Computed values

- t-lanthanum niobate: an estimate of Ce³⁺'s light (PBEsol ΔSCF and a learned potential's force constants, scaled to measurement) predicted energy of the 5d–4f luminescence of Ce³⁺ 3.02 eV
- La2Ti3O9 (C2/m): HSE calculated band-gap energy 3.56 eV
- Ga7La2Pd (P-4m2): r²SCAN zz component of the La electric-field-gradient tensor in its principal axis system -4.10 ×10²¹ V/m², (V_xx − V_yy)/V_zz at the La site 0.33, size of the La NMR quadrupolar coupling C_Q 20.4 MHz, highest-frequency La NQR line 4.33 MHz, zz component of the Pd electric-field-gradient tensor in its principal axis system -3.82 ×10²¹ V/m², (V_xx − V_yy)/V_zz at the Pd site 0.00
- Y6AsP2S3 (C2/m): r²SCAN free-carrier plasma energy without interband screening 4.71 eV, minimum unscreened plasma energy over polarizations 4.40 eV, lowest plasmon excitation energy 1.82 eV, width of the transparent region above the plasmon frequency 0.35 eV, percentage of solar radiation absorbed by an opaque slab 48 %, light transmittance τ_v of a 10 nm layer 81 %
- C2CuO6Rb2 (Fdd2): r2SCAN+U nearest-neighbour bond length d(C–O) 1.26 Å, nearest-neighbour bond length d(Cu–O) 1.93 Å, nearest-neighbour bond length d(Rb–O) 2.83 Å
- CuSScSe2Sn (Cmcm): HSE calculated band-gap energy 1.63 eV
- AsO3Sc (R3m), (01-11) face: r²SCAN surface formation energy 0.94 J/m^2
- zinc bromide (I4_1/acd), Cu at an interstitial site, in the growth limit that most favours this defect: r2SCAN+rVV10 with HSE06 band edges charge-state +1 formation energy (E_F at the VB maximum) -1.10 eV, charge-state 0 formation energy (E_F at the VB maximum) 2.67 eV, charge-state -1 formation energy (E_F at the VB maximum) 5.99 eV
- CLa5Sn3 (P6_3/mcm), (11-22) face, Sn-terminated, with 2 La beneath: r²SCAN directionally averaged tensile surface stress 0.7 N/m
- CoLa3O6S3W (P6_3/m): r²SCAN c-axis hole effective mass 4.7 m_0
- InGa2Al2P3Sb2 (Cm): DFT-LDA cell volume per atom 23.7 Å3/atom
- amorphous Sn47Zn30Zr23 oxide: r2SCAN+rVV10 (remark: a learned potential made the glass; this method failed its lab check; its conductivities tend to be low) κ_AF at 100 K 0.464 W/mK, κ_AF at 150 K 0.630 W/mK, κ_AF at 200 K 0.747 W/mK, κ_AF at 250 K 0.828 W/mK, κ_AF at 400 K 0.954 W/mK, κ_AF at 500 K 0.992 W/mK
- ordered TiFeRhIn0.5Ga0.5 (P-4m2): r²SCAN magnetic moment per atom 0.00 μB/atom
- ordered FrMnBr0.5Cl2.5 (Amm2), under uniaxial strain of +2.4% in the [100] direction, other dimensions fixed: HSE (remark: not the ground state) average distance from each atom to its closest neighbor 2.818 Å, minimum distance from Br to its nearest neighbors 2.734 Å, first-shell Br bond distance (max.) 2.734 Å
- ZrCuGa (Pnma), (010) surface, 6.2 Å film: GAM average DOS within approximately ±0.2 eV of the Fermi level 0.970 states/eV per atom
- Al3AsSe3 (Cm): AFQMC on cohesion (against r2SCAN+rVV10) AFQMC correction to E_coh -0.07 eV per atom